DFT results

DFT-HSE06 run on Tl₂S in P6₃/mmc finished: calculated minimum vertical gap between the valence and conduction bands = 1.12 eV; vs observed: Tl2S (R-3): band gap 1.2 eV
DFT-HSE06 run on Li₂SnBr₆ in R3̄ finished: calculated minimum vertical gap between the valence and conduction bands = 3.18 eV, calculated Eg (with SOC) = 3.04 eV, calculated smallest direct gap including spin–orbit coupling (SOC) = 3.04 eV
PBE0 run on chromite (FeCr₂O₄) finished: calculated minimum vertical gap between the valence and conduction bands = 3.92 eV; vs observed: FeCr2O4 (Fddd): band gap 2.5 eV (single crystal, 10 K, optical conductivity onset from reflectivity)
DFT-HSE06 run on RbRuF₄ in Amm2 finished: calculated minimum vertical gap between the valence and conduction bands = 2.28 eV
DFT-HSE06 run on C5H5Ag2Cl2NS in P21/c finished: calculated minimum vertical gap between the valence and conduction bands = 2.78 eV, calculated Eg (with SOC) = 2.75 eV
HSE06+D3 run on SiSF8 in P-4 finished: calculated minimum vertical gap between the valence and conduction bands = 7.48 eV, volumetric mass density = 2.03 g/cm³, ΔE vs. competing phases = 70 meV per atom
DFT-r2SCAN run on CaPbV2O8 in I-4m2 finished: calculated minimum vertical gap between the valence and conduction bands = 1.05 eV
DFT-HSE06 run on RbLuZnO₃ in Cmcm finished: calculated minimum vertical gap between the valence and conduction bands = 4.41 eV, calculated Eg (with SOC) = 4.27 eV
DFT-HSE06 run on K₂Pb(SeO₄)₂ in R3̄m finished: calculated minimum vertical gap between the valence and conduction bands = 5.73 eV, calculated Eg (with SOC) = 4.90 eV, calculated smallest direct gap including spin–orbit coupling (SOC) = 5.29 eV
DFT-HSE06 run on Ba4TiIr2O12 in R-3m finished: calculated minimum vertical gap between the valence and conduction bands = 2.31 eV
DFT-HSE06 run on La4FeO8 in Cmmm finished: calculated minimum vertical gap between the valence and conduction bands = 3.39 eV
DFT-HSE06 run on Ra₂ZrS₄ in I4/mmm finished: calculated minimum vertical gap between the valence and conduction bands = 1.56 eV
DFT-HSE06 run on Na₃PaPu₃Se₈ in R3̄m finished: calculated minimum vertical gap between the valence and conduction bands = 1.73 eV
DFT-HSE06 run on TiGeO₄ in P2₁/c finished: calculated minimum vertical gap between the valence and conduction bands = 3.22 eV, calculated Eg (with SOC) = 3.22 eV
DFT-HSE06 run on BaYAgS₃ in Cmcm finished: calculated minimum vertical gap between the valence and conduction bands = 2.82 eV, calculated Eg (with SOC) = 2.53 eV
r²SCAN+rVV10 run on Cs₂MnTiS₄ in Fddd finished: calculated minimum vertical gap between the valence and conduction bands = 1.66 eV
DFT-HSE06 run on Rb₂ZnSiH₆ in P6₃mc finished: calculated minimum vertical gap between the valence and conduction bands = 4.32 eV
DFT-HSE06 run on C₂H₇N₄SBr in P1̄ finished: calculated minimum vertical gap between the valence and conduction bands = 4.43 eV, calculated Eg (with SOC) = 4.21 eV
r²SCAN+U run on Nd₃Ti₃O₈Se₂ in P2₁/m (remark: 4f levels left out) finished: calculated minimum vertical gap between the valence and conduction bands = 1.01 eV
DFT-HSE06 run on CsGdCdSe3 in Cmcm finished: calculated minimum vertical gap between the valence and conduction bands = 3.11 eV; vs observed: band gap 2.54 eV (single crystal, (001) face)
DFT-HSE06 run on C15H13BrO3S in P21 finished: calculated minimum vertical gap between the valence and conduction bands = 2.52 eV, calculated Eg (with SOC) = 2.52 eV
HSEsol run on InI in Cmcm finished: calculated minimum vertical gap between the valence and conduction bands = 1.49 eV
DFT-HSE06 run on KBaBO₃ in C2/m finished: calculated minimum vertical gap between the valence and conduction bands = 5.33 eV
r²SCAN+rVV10 run on C₁₀H₁₄LiN₅O₃ in P1̄ finished: calculated minimum vertical gap between the valence and conduction bands = 3.79 eV
DFT-HSE06 run on C10H24Cl3CuN in P-1 finished: calculated minimum vertical gap between the valence and conduction bands = 3.14 eV
DFT-HSE06 run on BPS₄ in I222 finished: calculated minimum vertical gap between the valence and conduction bands = 3.26 eV, calculated Eg (with SOC) = 3.09 eV; vs observed: BPS4 (alloy, Ibam): band gap 3.3 eV (UV-vis-NIR spectroscopy)
DFT-HSE06 run on Li₃MnH₇ in Cm finished: calculated minimum vertical gap between the valence and conduction bands = 2.82 eV
DFT-HSE06 run on RbAgNiF₆ in P312 finished: calculated minimum vertical gap between the valence and conduction bands = 2.46 eV
DFT-HSE06 run on ordered AgGa₀.₅Al₀.₅SeS in C2 finished: calculated minimum vertical gap between the valence and conduction bands = 2.28 eV, volumetric mass density = 4.78 g/cm³, ΔE vs. competing phases = 25 meV per atom
DFT-HSE06 run on Ni₂InSe₂S in Cc finished: calculated minimum vertical gap between the valence and conduction bands = 0.70 eV
DFT-HSE06 run on BaNpO4(OH)·H2O in P-1 finished: calculated minimum vertical gap between the valence and conduction bands = 3.58 eV, calculated Eg (with SOC) = 3.17 eV, calculated smallest direct gap including spin–orbit coupling (SOC) = 3.17 eV
DFT-HSE06 run on PtSnO₄ in P2₁2₁2 finished: calculated minimum vertical gap between the valence and conduction bands = 2.54 eV